Calculated properties

Calculations on Mo3V2 [R-3m] with r2SCAN yield an average volume per atom of 14.6 A^3/atom.
Calculations on zinc blende GeSi (+1.2% uniaxial strain parallel to [001]) with HSE06 yield an average volume per atom of 21.5 A^3/atom.
With PBEsol, we obtain for Mg5Pb2S4Se3 [R3m] an average volume per atom of 26.8 A^3/atom.
Calculations on SSe3Sn5Te [R3m] (-0.75% uniaxial strain parallel to [0001]) with r2SCAN yield an average volume per atom of 27.8 A^3/atom.
With r2SCAN, we obtain for SrAgZn2In [Imm2] an average volume per atom of 22.7 A^3/atom.
With r2SCAN, we obtain for Fe3GaPt4 [Pmmm] an average volume per atom of 14.1 A^3/atom.
With r2SCAN, we obtain for CsNaBe2F6 [C2/c] an average volume per atom of 14.1 A^3/atom.
With r2SCAN, we obtain for SrCaCo8Sn4 [I422] an average volume per atom of 17.6 A^3/atom.
With r²SCANh, we obtain for Bi6O12Th [P1] an average volume per atom of 15.9 A^3/atom.
With rev-vdW-DF2, we obtain for Hf2Pt2S3Se5 [P3m1] (-1% uniaxial strain parallel to [1-100]) an average volume per atom of 22.2 A^3/atom.
Calculations on monoclinic chlorate of potash with r2SCAN yield an average volume per atom of 17.0 A^3/atom. Experimentally, it has a volume of 17.05 Å³/atom (diffraction).
With r2SCAN, we obtain for Au4RhSc [C2/m] an average volume per atom of 17.0 A^3/atom.
Calculations on LaCoO3 [R-3c] with r²SCAN+U yield an average volume per atom of 11.2 A^3/atom. When LaCoO3 (Pm-3m) is measured, the volume is 11.15 Å³/atom (diffraction).
Calculations on CrIr6Mo [P4/mmm] with PET-OMat-S (machine-learned potential) yield an average volume per atom of 14.3 A^3/atom.
With r2SCAN, we obtain for ScRh4Zn3 [R-3m] an average volume per atom of 14.0 A^3/atom.
Calculations on S6Ta3Tl2 [R32] with r2SCAN yield an average volume per atom of 21.8 A^3/atom.
With r2SCAN, we obtain for AgCeEuSi3 [Fmmm] an average volume per atom of 21.9 A^3/atom.
With PBEsol, we obtain for NiY2Zn [Amm2] an average volume per atom of 20.9 A^3/atom.
With PBEsol, we obtain for CoNi4PdPt2Si4 [Pmm2] an average volume per atom of 12.1 A^3/atom.
With r²SCAN+rVV10, we obtain for AuI4In [I-4] an average volume per atom of 38.9 A^3/atom.
With r²SCAN+U, we obtain for La2NiIrO6 [P21/c] an average volume per atom of 12.4 A^3/atom.
With r2SCAN, we obtain for AuBr4K5 [C2/m] an average volume per atom of 36.3 A^3/atom.
Calculations on Cs2FNbO3 [I4mm] with SevenNet-0 (machine-learned potential) yield an average volume per atom of 19.7 A^3/atom.
With r2SCAN, we obtain for CuFeIrS4 [Imma] an average volume per atom of 16.5 A^3/atom.
With r²SCAN+U, we obtain for KCoSnO4 [P2/m] an average volume per atom of 14.1 A^3/atom.
With rev-vdW-DF2, we obtain for MoPt3Se5Te3 [P3m1] an average volume per atom of 22.4 A^3/atom.
With HSE06, we obtain for SSeTi2 [P-3m1] (SL with (m, n) = (4, 4)) an average volume per atom of 15.5 A^3/atom.
With r2SCAN, we obtain for F5InSr [C2/c] an average volume per atom of 17.8 A^3/atom.
Calculations on MnSnSe3 [P21/m] with r²SCAN+rVV10 yield an average volume per atom of 23.8 A^3/atom.
Calculations on BaGaPdSr [R3m] (under 4 GPa) with HSE06 yield an average volume per atom of 31.4 A^3/atom.
With r²SCAN+D3, we obtain for Rb2CuCl4 [Cmce] an average volume per atom of 27.7 A^3/atom. Experimentally, Rb2CuCl4 (Cmce) has a volume of 28.70 Å³/atom (diffraction).
With r²SCAN+D4, we obtain for S53W26 [Pm] an average volume per atom of 18.6 A^3/atom.